Calculated properties

When Ga2FeTe4 (P-42m, #111) (uniaxial strain ε = -3.6% along [001]) is calculated with DFT-HSE06 (remark: not the ground state), the volume per atom is 31 Å³ per atom.
When MnZnSe2 (P-4m2) is calculated with r2SCAN+rVV10, the volume per atom is 23 Å³ per atom.
When SrCu2F6 (C2/m) is calculated with DFT-r2SCAN, the volume per atom is 15 Å³ per atom.
We ran MACE-MPA-0 (machine-learned potential) on InNi3 (Pm-3m, #221) (uniaxial strain ε = -1% along [110]) and found that its volume per atom is 13 Å³ per atom.
When K2PaBr2Cl4 (I4/mmm) is calculated with r2SCAN+rVV10, the volume per atom is 32 Å³ per atom.
We ran DFT-PBEsol on Mg2Hg2STe2Se (Amm2, #38) and found that its volume per atom is 29 Å³ per atom.
We ran r2SCAN+U+rVV10 on Mn3NaRb4Br12 (Im-3m, #229) and found that its volume per atom is 30 Å³ per atom.
When C7H16N2O9 (P2_12_12, #18) is calculated with r2SCAN+rVV10, the volume per atom is 8 Å³ per atom.
We ran r2SCAN+rVV10 on Tl2PaSn2S6 (C2/m) and found that its volume per atom is 28 Å³ per atom.
When TiCr3Al2C2 (P3m1) is calculated with DFT-r2SCAN, the volume per atom is 12 Å³ per atom.
We ran HSEsol on WVP2 (P-3m1, #164) and found that its volume per atom is 13 Å³ per atom.
When Zr2NiLaN4 (Cmcm, #63) is calculated with DFT-r2SCAN, the volume per atom is 13 Å³ per atom.
We ran DFT-r2SCAN on cubic argentous oxide (Pn-3m, #224) and found that its volume per atom is 18 Å³ per atom. In the lab, Ag2O (Pn-3m) shows a volume of 17.50 Å³/atom (diffraction).
We ran r2SCAN+rVV10 on AlAg (P-6m2, #187) and found that its volume per atom is 16 Å³ per atom. Experiment gives AlAg (R-3m) a volume of 17.18 Å³/atom (diffraction).
We ran SevenNet-l3i5 (machine-learned potential) on SnInPd4Ca2 (P-3m1, #164) and found that its volume per atom is 21 Å³ per atom.
We ran DFT-r2SCAN on SnHgTl2S4 (I-42m, #121) and found that its volume per atom is 26 Å³ per atom.